crystal; symmetry; measured; theory; result
Hf2CoIr; Fm-3m, #225; -; r²SCAN; highest spin moment in any atom-centred sphere 1.62 Bohr magnetons
Sc4TiZn5; P4/mmm; -; r²SCAN; highest spin moment in any atom-centred sphere 0.83 Bohr magnetons
MnPd5Pt6; Immm; -; r²SCAN; highest spin moment in any atom-centred sphere 4.09 Bohr magnetons
Y7Pt2Bi2; Imm2, #44; -; r²SCAN; highest spin moment in any atom-centred sphere 0.34 Bohr magnetons
Mg6MnSe8; Fm-3m; -; r²SCAN; highest spin moment in any atom-centred sphere 3.37 Bohr magnetons
MoCoIr2; Ama2, #40; -; r²SCAN; "highest spin moment in any atom-centred sphere 1.61 Bohr magnetons; E(best non-AM order) − E(best AM order) -119 meV per magnetic atom"
CaInMo2O8; I-4, #82; -; r2SCAN+U; highest spin moment in any atom-centred sphere 0.44 Bohr magnetons
ScVSb; Pnma, #62; -; r²SCAN; "highest spin moment in any atom-centred sphere 2.06 Bohr magnetons; E(best non-AM order) − E(best AM order) -256 meV per magnetic atom"
MnSc2CrO6; P2_1/c, #14; -; r2SCAN+U; "highest spin moment in any atom-centred sphere 3.32 Bohr magnetons; splitting between spin-up and spin-down bands averaged over the top 1 eV of filled states 0.039 eV; avg. spin splitting (CBM to CBM + 1 eV) 0.005 eV; E(best non-AM order) − E(best AM order) 2.4 meV per magnetic atom"
TlU3O9; Cmmm, #65; -; r2SCAN+U; highest spin moment in any atom-centred sphere 0.90 Bohr magnetons
CrPt8Zn2; C2/m; -; r²SCAN; highest spin moment in any atom-centred sphere 3.16 Bohr magnetons
MoCr2Ga; Ama2, #40; -; r²SCAN; "highest spin moment in any atom-centred sphere 2.36 Bohr magnetons; splitting between spin-up and spin-down bands averaged over the top 1 eV of filled states 0.144 eV; avg. spin splitting (CBM to CBM + 1 eV) 0.11 eV; highest degree of spin polarisation of an electric current 22 %; E(best non-AM order) − E(best AM order) 37 meV per magnetic atom"
CuFeF5; P-1; -; r2SCAN+U; highest spin moment in any atom-centred sphere 4.07 Bohr magnetons
Zr2CoSi; Amm2, #38; -; r²SCAN; highest spin moment in any atom-centred sphere 1.38 Bohr magnetons
PuAs; Pm-3m; PuAs (Fm-3m): ordered moment = 0.75 μB (single crystal, for Pu, neutron diffraction); r²SCAN; highest spin moment in any atom-centred sphere 5.04 Bohr magnetons
V2MoAu; P4/nmm, #129; -; r²SCAN; highest spin moment in any atom-centred sphere 0.82 Bohr magnetons
CaIr(BO3)2; R-3, #148; -; r²SCAN; highest spin moment in any atom-centred sphere 0.48 Bohr magnetons
Sr2FeF7; P2_1/c, #14; -; r2SCAN+U; "highest spin moment in any atom-centred sphere 4.10 Bohr magnetons; E(best non-AM order) − E(best AM order) -0.2 meV per magnetic atom"
Li4Re3O8; R-3m, #166; -; r²SCAN; "highest spin moment in any atom-centred sphere 0.49 Bohr magnetons; E(best non-AM order) − E(best AM order) -2.7 meV per magnetic atom"
Y3Mg2CrS8; R-3m, #166; -; r²SCAN; highest spin moment in any atom-centred sphere 2.86 Bohr magnetons
Mo3Mn; Cmmm; -; r²SCAN; highest spin moment in any atom-centred sphere 3.32 Bohr magnetons
WFe4Al3; P4/mmm, #123; -; r²SCAN; highest spin moment in any atom-centred sphere 2.22 Bohr magnetons